| compound | symmetry | theory | remark | result | measured |
|---|---|---|---|---|---|
| Mg4ZrAu5 | P4/mmm | r2SCAN meta-GGA | - | electrons per atom (filled shells, Zr 4d) 3.2; band centre from the Fermi level (filled shells, Zr 4d) -2.34 eV; electrons per atom (filled shells, Au 5d) 9.8; band centre from the Fermi level (filled shells, Au 5d) -5.09 eV | - |
| Na3Co(CO3)(PO4) | P2_1 | r2SCAN+U and HSE06 | signs depend on the cell's orientation | piezoelectric stress coefficient (e34) 0.00 C/m²; piezoelectric stress coefficient (e36) 0.00 C/m² | - |
| K2Li2RhO4 | C2/m | SCAN | doubtful: it includes the strain energy of another functional's geometry | formation energy -1.61 eV/atom | - |
| Na4BaP2 | R-3m | HSE06 hybrid DFT | - | lowest optical phonon at the zone centre (negative if imaginary) 65.93 cm⁻¹ | - |
| AlB3N3Sb | Cm | DFT (PBEsol) | - | formation energy -0.43 eV/atom | - |
| Fm-3m K2Te(110) on I-42d CuGaS2(101) | - | r2SCAN+rVV10 | - | work of separation 0.684 J/m²; shortest distance across 2.63 Å; interface dipole -2.54 eV | - |
| HfIr3 | Pm-3m | PET-OMAD-S (machine-learned potential) | - | lowest optical phonon at the zone centre (negative if imaginary) 131.0 cm⁻¹ | - |
| PdGa2I8 | C2/m | r2SCAN+rVV10 | - | bulk over shear modulus 1.74; longitudinal sound speed 1.95 km/s; transverse sound speed 1.11 km/s; mean sound speed 1.23 km/s; Debye temperature 108 K; minimum lattice thermal conductivity 0.20 W/(m K) | - |
| brunogeierite (Fe2GeO4) | - | vdW-DF3-opt2 | - | spin moment of Fe 3.39 μB | ordered moment = 3 μB (for Fe, give or take 0.1, in a non-coplanar order with six propagation vectors, by neutron diffraction, on a single crystal) |
| BaPbCdO2Br2 | Cm | r2SCAN meta-GGA | - | volume 24.8 Å³/atom | - |
| Ru2W3CN4 | P3m1 | DFT (PBEsol) | - | lowest optical phonon at the zone centre (negative if imaginary) -132.8 cm⁻¹ | - |
| LaMgAuZn | F-43m | r2SCAN meta-GGA | - | reflectance (450 nm) 45 %; reflectance (550 nm) 63 %; reflectance (633 nm) 73 %; reflectance (650 nm) 73 % | - |
| Ca6MgAg5 | P2/m | r2SCAN meta-GGA | - | resistivity times mean free path along worst axis 12.4 ×10⁻¹⁶ Ω m² | - |
| Sc2CoAgSn2 | P3m1 | r2SCAN meta-GGA | - | plasma frequency 2.10 eV; rms Fermi velocity 2.57 ×10⁵ m/s; resistivity times mean free path 31.0 ×10⁻¹⁶ Ω m²; lowest plasma frequency 1.59 eV; highest plasma frequency 2.32 eV; resistivity times mean free path along best axis 25.9 ×10⁻¹⁶ Ω m² | - |
| Dy11In6Si4 | I4/mmm | r2SCAN meta-GGA | - | states at the Fermi level 0.45 per eV per atom | - |
| Na2ReN3 | Cmc2_1 | r2SCAN meta-GGA | - | electron effective mass 2.60 m_e | - |